With r²SCAN, we obtain for C3 Co3 La3 Mg1 [Pmmm, orthorhombic] a volume per atom of 19.1 Å³/atom.

With PBEsol, we obtain for gamma-molybdenum monocarbide [P-6m2, hexagonal] (at a pressure of 10 GPa) a volume per atom of 9.9 Å³/atom.

Calculations on DyMnC2 [Amm2] with r²SCAN yield a volume per atom of 12.7 Å³/atom.

Calculations on cesium dicyanamide (CsC2N3) [P1, triclinic] with r2SCAN+rVV10 yield a volume per atom of 15.8 Å³/atom.

Calculations on Al1 F6 Li1 Na2 [Ibca, orthorhombic] with r2SCAN+rVV10 yield a volume per atom of 11.4 Å³/atom. Experiment gives Al1 F6 Li1 Na2 (P21/c) a volume of 10.65 Å³/atom (diffraction).

With r²SCAN, we obtain for Cs3 F7 Pb2 [C2/c, monoclinic] a volume per atom of 23.6 Å³/atom.

With r2SCAN+rVV10, we obtain for C1 Cl2 Ta2 [R-3m, rhombohedral] a volume per atom of 16.9 Å³/atom.

With PET-OMAD-S (machine-learned potential), we obtain for B2 ruthenium aluminide [Pm-3m, cubic] (at a pressure of 6 GPa) a volume per atom of 12.8 Å³/atom. In the lab, RuAl (Pm-3m) at ambient pressure shows a volume of 13.39 Å³/atom (diffraction).